Calculations on C8H17NSSi [P-1] with r2SCAN+rVV10 yield a calculated band gap of 3.0 eV. With r2SCAN, we obtain for SnSiGeO6 [P1, no. 1] a longest distance from Si to its first shell of neighbours of 1.638 Å. With PBEsol, we obtain for Sc14Hf14Ir19Pd2 [P1, no. 1] (close pair) (remark: doubtful: the cells may differ in a second way, such as a distortion that only some of them made, so their differences needn't come from the stated change) an interaction energy of the pair (negative for attraction) of -0.107 eV. Calculations on a neutral vacant cobalt site in Co2PtNi2Al3 [Cmmm, no. 65] (32-atom cell) with r2SCAN yield a mean outward shift of the defect site's first shell of neighbours of -0.029 Å and a largest shift of a host atom of 0.180 Å. With r2SCAN+SOC, we obtain for ordered Ba0.5Sr0.5Te0.5Se0.5 [R3m, no. 160] a valence split off energy of 0.68 eV, a valence spin splitting of 0.00 meV and a conduction spin splitting of 0.00 meV. With r2SCAN, we obtain for strontiohurlbutite (SrBe2(PO4)2) an electron density of states mass of 0.53 m_e, an effective density of conduction states at 300 K of 9.6e+18 per cm³, a distance to the next conduction band of 1.30 eV, a hole mass of 25 m_e, a hole density of states mass of 21 m_e and an effective density of valence states at 300 K of 2.4e+21 per cm³. Calculations on ordered Ba0.5Sr0.5WO4 [I-4m2, no. 119] with r2SCAN yield an elastic constant (C11) of 115 GPa, an elastic constant (C12) of 21.5 GPa, an elastic constant (C13) of 36.4 GPa, an elastic constant (C33) of 140 GPa, an elastic constant (C44) of 17.6 GPa and an elastic constant (C66) of 2.6 GPa. With r2SCAN+SOC, we obtain for ZrTi2V [P4/mmm, no. 123] an orbital moments (spins along c, Zr) of -0.003 μB, an orbital moments (spins along c, V) of -0.021 μB, an orbital moments (spins along a, Zr) of -0.005 μB and an orbital moments (spins along a, V) of -0.021 μB. Calculations on NdIrSi3 [I4mm, no. 107] with r2SCAN yield a plasma frequency of 4.01 eV, a rms Fermi velocity of 6.33 ×10⁵ m/s, a resistivity times mean free path of 20.5 ×10⁻¹⁶ Ω m², a lowest plasma frequency of 3.90 eV, a highest plasma frequency of 4.07 eV and a resistivity times mean free path along best axis of 20.1 ×10⁻¹⁶ Ω m². With PET-OMat-S+D3(BJ) (machine-learned potential), we obtain for fluorite CeO2 (+1.5% biaxial strain in the (111) plane) a volume of 14 Å³/atom. Experimentally, unstrained CeO2 (Fm-3m) has a volume of 13.18 Å³/atom (298 K, diffraction). With r2SCAN+rVV10, we obtain for Cc Ga2Se3(010) on Fm-3m CeO2(110) a work of separation of 1.27 J/m², a shortest distance across of 1.87 Å and an interface dipole of 2.12 eV. Calculations on LiGeSbSe3 [P3m1, no. 156] with r2SCAN yield a mean electron effective mass of 0.30 m_e. Calculations on KHgN3O6 [R3, no. 146] with PBEsol yield a static dielectric constant of 10. With r2SCAN, we obtain for YPt2Ge [Pnma] a states at the Fermi level of 0.32 per eV per atom. Calculations on Na3GdMn3O3(AsO4)3 [P63/m, no. 176] with r2SCAN+U shifted to the HSE06 gap yield a refractive index at 589 nm (across c) of 1.85 and a refractive index at 589 nm (along c) of 1.96. Calculations on L12 NiAu3 [Pm-3m, no. 221] with revTPSS yield a density of states within about 0.2 eV of the Fermi level of 0.701 states/eV per atom and an energy relative to the P4/mmm structure of 51.52 meV/atom. With SevenNet-0+D3(BJ) (machine-learned potential), we obtain for C3H3IO2 [Cmce, no. 64] a volume of 13 Å³/atom. In experiments on C3H3IO2 (Cmce), the volume is 13.97 Å³/atom (213 K, diffraction). Calculations on Fe5Ir [Cmmm] with PBEsol yield a phonon-limited resistivity at 300 K of 11 μΩ cm. Calculations on Rb2MnF5Br [I4mm] with r2SCAN yield a density of 3.805 g/cm³, a mean distance to the nearest neighbour of 2.157 Å, a lattice constant a of 6.615 Å, a lattice constant c of 7.993 Å and a mean distance from the F site to its first shell of neighbours of 1.813 Å. Calculations on Mg2TaVO6 [R3, no. 146] with r2SCAN+U yield a largest spin moment within a sphere of 1.52 μB. Calculations on cubic perovskite SrNbO3 [Pm-3m] with PBEsol yield a formation energy of -2.9 eV/atom. With r2SCAN, we obtain for K2CaIBr3 [Cm] (+2% uniaxial strain along [010]) a lowest optical phonon at the zone centre (negative if imaginary) of 42.16 cm⁻¹, a mean electronic relative permittivity of 2.878 and a long-wavelength refractive index (mean over directions) of 1.696. Calculations on K2UO2S2 [C2/m, no. 12] with r2SCAN yield a formation energy of -2.3 eV/atom. Calculations on KMnPO3F3 [P21/c, no. 14] with r2SCAN+U yield an energy above hull of 0.0 meV/atom and a density of 3.20 g/cm³.